Simulation summary

Calculations on the (100) facet of tetragonal Nb-Mo compound NbMo4 (space group I4/m) (10.6 Å film) with HISS (remark: doubtful: it includes the strain energy of another functional's geometry) yield a specific surface energy of 3.67 J m-2. With DFT (r2SCAN), we obtain for the (112) facet of tetragonal barium cuprate (BaCuO2) (space group P4/mmm) a specific surface energy of 0.66 J m-2. Calculations on double perovskite Ca2GaNbO6 with DFT (r2SCAN) yield a Ca-projected ⟨ωph⟩ of 209 cm-1, a Ga-projected ⟨ωph⟩ of 230 cm-1, a Nb-projected ⟨ωph⟩ of 263 cm-1 and an O-projected ⟨ωph⟩ of 423 cm-1. With r2SCAN+rVV10, we obtain for Bi4As3 (space group R-3m) a cell volume per atom of 27.7 Å³ per atom. With r2SCAN+rVV10, we obtain for CdI2-type silicon(IV) sulfide an elastic tensor component C11 of 214 GPa, an elastic tensor component C12 of 46.3 GPa, an elastic tensor component C13 of 6.9 GPa, an elastic tensor component C33 of 32.4 GPa, an elastic tensor component C44 of 9.4 GPa and an elastic tensor component C14 of 0.2 GPa. Calculations on orthorhombic tantalum nickel silicide (TaNiSi) (space group Pnma) with DFT (r2SCAN) yield a net magnetization of 0.00 μB per atom. With r2SCAN shifted to the HSE06 gap, we obtain for rhombohedral strontium platinum fluoride (SrPtF6) (space group R-3) a n(E ⊥ c) at 589 nm of 1.58 and a refractive index for 589 nm light polarised parallel to the c-axis of 1.60. Calculations on trigonal germanium monophosphide (GeP) (space group P-3m1) with r2SCAN+rVV10 yield a first-neighbor distance r(Ge–P) of 2.34 Å. Calculations on tetragonal titanium silicide (Ti3Si2) (space group P4/mbm) with DFT (r2SCAN) yield a r2SCAN plasma frequency of 3.47 eV, a ρ(300 K) for 8 nm × 8 nm wire from r2SCAN of 29.8 μΩ cm, a Ziman resistivity ρe-ph at T = 77 K (r²SCAN) of 2.66 μΩ cm, a Drude mean free time of electrons at room temperature from the r2SCAN functional of 13.0 fs, a r2SCAN phonon-limited TCR at room temperature of 0.409 % per K and a ratio of the largest to the smallest principal resistivity of 1.90. Calculations on foordite (tin niobate) (+1.5% biaxial strain in the (001) plane) with DFT (r2SCAN) yield a cell volume per atom of 13.3 Å³ per atom. In the lab, unstrained SnNb2O6 (C2/c) shows a volume of 12.87 Å³/atom (diffraction). With r2SCAN0, we obtain for monoclinic lithium zinc tin selenide (Li2ZnSnSe4) (space group Pc) a cell volume per atom of 24.6 Å³ per atom. Measurements on it find a volume of 24.45 Å³/atom (296 K, diffraction). With r2SCAN+U+rVV10, we obtain for MnZrBr6 (space group P-31c) a net magnetization of 0.00 μB per atom.